DFT results

Formula & Symmetry & Method & Remark & Result & observed \\
\hline
orthorhombic BaLiI3 & No. 63 & DFT-r2SCAN & - & net magnetic moment μ 0.00 μB/atom & - \\
Na6BiTeF & I4mm & DFT-r2SCAN & - & volume per atom 24.1 Å3/atom & - \\
Pd4BiAs3 & Imm2 & PBEsol with the coupling to phonons & - & γ 10.41 mJ/(mol K²) & - \\
wurtzite GaP & - & DFT-PBEsol & doubtful & relative permittivity εr (electronic contribution, averaged over directions) 10.46; n∞ (orientational average) 3.234 & GaP (cubic, F-43m): electronic permittivity = 9; GaP (zincblende, F-43m): refractive index = 3.36 (300 K) \\
FeSi-type RuSi & - & GW (G0W0@PBE) & doubtful: the step to a band edge, which was taken from another method's bands, may not hold here & theoretical minimum direct band gap 0.395 eV & band gap = 0.31 eV (activated resistivity) \\
beta-AlGaO3 & - & DFT-HSE06 & - & theoretical direct band gap 5.18 eV; theoretical band gap with SOC 5.11 eV & AlGaO3 (alloy, R-3c): band gap = 6.45 eV (film, XPS energy-loss onset) \\
W2MoTe2Se4 & Amm2 & DFT-HSE06 & - & theoretical direct band gap 1.70 eV & - \\
InP & - & DFT-PBEsol & - & directional harmonic mean hole mass ⟨1/mh*⟩⁻¹ 0.110 m_e; G_VRH 32.03 GPa; isotropic Young's modulus in the Voigt–Reuss–Hill (VRH) scheme 82.81 GPa; elastic modulus C11 94.34 GPa; elastic modulus C12 52.62 GPa & hole mass = 0.64 m_e (density-of-states), shear modulus = 34.3 GPa (isotropic average of measured elastic constants), Young's modulus = 93.8 GPa (zincblende, isotropic polycrystal average), C11 = 102.2 GPa (zinc blende, 300 K), C12 = 57.6 GPa (single crystal, 298 K) \\
tetragonal PbSr3Li4N4 & No. 121 & vdW-DF-C09 & doubtful: the cell and its end members may not have kept one structure & alloy formation enthalpy from the P42/mmc parent compounds LiSrN and LiPbN -20.97 meV/atom & - \\
Th2RhAuSn2 & P63mc & DFT-r2SCAN & - & volume per atom 25.8 Å3/atom & - \\
LiAlSiO4 & Pc & DFT-HSE06 & - & theoretical Eg 7.03 eV & - \\
tetragonal AlGaP2 & No. 115 & PET-OMAD-S (machine-learned potential) & - & elastic modulus C44 56.60 GPa; ν (Hill average) 0.271; empirically estimated Vickers hardness 6.574 GPa; longitudinal sound speed in the polycrystalline material 6.531 km/s; polycrystalline transverse sound velocity 3.662 km/s; Debye temperature from elastic constants 444.9 K & - \\